First-principles data

Formula  Space group  Case  Method  Remark  top zone-centre optical mode [1/cm]  expt.
tetragonal BaO2  I4/mmm  biaxially strained by -1.2% in the (001) plane  vdW-DF2  without LO-TO splitting  770  unstrained BaO2 (I4/mmm): highest zone-centre phonon = 843 cm⁻¹ (powder, Raman)
MoRuCo2  P4/mmm  -  GGA-PBE  without LO-TO splitting  224  -
vacancy-ordered double perovskite Rb2SnCl6  -  pressurized to 0.5 GPa  GGA-PBEsol  without LO-TO splitting  305  Rb2SnCl6 (Fm-3m): highest zone-centre phonon = 318 cm⁻¹ (at room temperature, by Raman spectroscopy, on small crystals)
Rb6HgS4  P6_3mc  -  r2SCAN+rVV10  without LO-TO splitting  250  -
K3Al2V3O12  Ia-3d  -  r²SCAN  without LO-TO splitting  932  -
La2S3  P-3m1  -  PET-OMAD-S (machine-learned potential)  without LO-TO splitting  234  -
Sr2AsI  R-3m  -  GGA-PBEsol  without LO-TO splitting  152  -
breithauptite (NiSb)  P6_3/mmc  pressurized to 15 GPa  GGA-PBEsol  without LO-TO splitting  326  -
MgGeN2  R3m  -  PET-MAD-S 1.6 (machine-learned potential)  without LO-TO splitting  854  -
TiRuPtSi2  I-4m2  -  PET-OMat-S (machine-learned potential)  without LO-TO splitting  566  -
LiGa3  Pm-3m  -  PET-OMAD-S (machine-learned potential)  without LO-TO splitting  329  -
CsCl-type RuSi  Pm-3m  -  r²SCAN  without LO-TO splitting  233  -
ZrPtGe  F-43m  -  PET-OMAD-S (machine-learned potential)  without LO-TO splitting  211  -
Pt3Ag2  C2/m  -  GGA-PBEsol  without LO-TO splitting  194  -
RbTlAl2Te4  I422  -  r2SCAN+rVV10  without LO-TO splitting  342  -
LiPtAl2  Fm-3m  cell parameters taken from LiPtGa2  DFT-LDA  without LO-TO splitting  419  -
Hg(IO3)2  P21  -  r2SCAN+rVV10  without LO-TO splitting  805  -
rock-salt NbC  Fm-3m  uniaxial strain ε = +2.4% along [110]  MEAM (force field)  without LO-TO splitting  549  unstrained NbC (Fm-3m): zone-centre TO phonon = 17 THz (zone-centre optical mode, TO and LO not distinguished)
Ga4PAsSb2  I-42m  -  GGA-PBEsol  without LO-TO splitting  322  -
ScY2AlN4  Cmmm  on the lattice of ScIn2AlN4  DFT-LDA  without LO-TO splitting  782  -
ZrTiN2  P-6m2  -  MACE-MPA-0 (machine-learned potential)  without LO-TO splitting  594  -
RbCdBr3  Pnma  -  r2SCAN+rVV10  without LO-TO splitting  180  -
YGaN2  P-4m2  -  optB88-vdW  without LO-TO splitting  601  -
marcasite-type FeSe2  Pnnm  -  GGA-PBEsol  without LO-TO splitting  327  -
AlBP2  P-4m2  pressurized to 15 GPa  GGA-PBEsol  without LO-TO splitting  736  -
KScOsO6  F-43m  -  r²SCAN  without LO-TO splitting  913  -
CsCl-type MgAu  -  -2.4% strain along [001], no Poisson relaxation  GGA-PBEsol  without LO-TO splitting  218  -
niggliite (PtSn)  -  pressurized to 2 GPa  GGA-PBEsol  without LO-TO splitting  195  -
AlB2N2P  I-4m2  -  PET-MAD-S 1.6 (machine-learned potential)  without LO-TO splitting  947  -
CdCl2  Pnnm  -  PET-OMAD-S (machine-learned potential)  without LO-TO splitting  273  -
ZnHfF6  P312  -  r²SCAN  without LO-TO splitting  630  -
zinc-blende ZnSe  F-43m  -  GGA-PBE  without LO-TO splitting  196  highest zone-centre phonon = 205 cm⁻¹ (zinc blende, powder, 300 K, Raman scattering)